DFT results

CsYZnTe3 (Cmcm) | HSE06 | calculated band gap 2.1 eV
Ba(OH)2·H2O (Pmc21, No. 26) | HSE06 | calculated band gap 6.2 eV
SrCaRu2O6 (P4/mmm, No. 123) | HSE03 | calculated band gap 0.0 eV
BaMg2Sb2 (P-3m1, No. 164), +1.6% biaxial strain in the (0001) plane, other dimensions held | PBE+D3 | calculated band gap 0.9 eV
Ga3AlN4 (Pm), at 16 GPa | HSE06@PBE | calculated band gap 4.3 eV [experiment: Al0.25Ga0.75N (alloy, amorphous): optical gap 4.1 eV (film, from transmission cutoff near 300 nm, UV-visible transmission)]
CaMg3O4 (Pm-3m, No. 221) | HSE03 | calculated band gap 5.0 eV
cubic SrF2 (Fm-3m), at 5 GPa | GW (G0W0@PBE) | calculated band gap 10.5 eV
Li7Pr2C (P21/m, No. 11) | r²SCAN+rVV10 (remark: 4f levels left out) | calculated band gap 0.0 eV
Cs2GeCl6 (Fm-3m, No. 225) | r2SCAN | calculated band gap 2.7 eV
wurtzite GaP, (11-20)-oriented surface, 5.8 Å film | HSE06@PBE | calculated band gap 1.8 eV [experiment: GaP (P63mc): band gap 2.19 eV (nanostructure, film, 10 K, photoluminescence excitation)]
NbI4Cl (I4, No. 79) | r²SCAN+rVV10 | calculated band gap 1.1 eV
MgBe7 (P-6m2, No. 187) | PBEsol | calculated band gap 0.0 eV
ordered Zr0.5Ti2.5Sb (P-4m2, No. 115) | PBE | calculated band gap 0.0 eV
Ge2OsS2 (P21/c, No. 14) | r2SCAN | calculated band gap 0.4 eV
cubic ZnS, at 1.5 GPa | AM05 | calculated band gap 2.5 eV [experiment: ZnS (sphalerite, F-43m) at ambient pressure: band gap 3.6 eV]
RhO(OH) (Pmn21, No. 31) | HSE06 | calculated band gap 2.8 eV
layered LiNbO2, -1.5% biaxial strain in the (0001) plane | HSE06@PBE | calculated band gap 2.5 eV
ordered Ga0.5Al0.5Sb (Cm, No. 8), +1.12% shear strain between [100] and [010] | PBE+D3(BJ) | calculated band gap 0.0 eV
ordered Ga0.5In0.5N (P-4m2, No. 115) | PBE0@PBE | calculated band gap 1.9 eV [experiment: Ga0.5In0.5N (alloy, wurtzite, P63mc): band gap 1.75 eV (film, 295 K, optical absorption)]
ordered WSe1.5Te0.5, two-dimensional structure, +0.8% biaxial strain in its plane | r²SCAN+SOC | calculated band gap 1.1 eV
AlAs, at 8 GPa | HSE06@PBE | calculated band gap 1.9 eV [experiment: AlAs (sphalerite, F-43m) at ambient pressure: band gap 2.23 eV (298 K)]
HgCdSeTe (Pmm2, No. 25) | TASK | calculated band gap 0.7 eV
fluorite CdF2 (Fm-3m, No. 225) | WC | calculated band gap 3.0 eV [experiment: band gap 8.0 eV (approximate)]
Li3GeSb3Te7 (R3, No. 146) | r²SCAN+rVV10 | calculated band gap 0.7 eV